Task: estimate the DFT-PBE result for CrB-type CaSi [Cmcm].
Answer: mean atomic volume 23.7 Å^3/atom
Experiment gives CaSi (Cmcm) a volume of 24.22 Å³/atom (diffraction).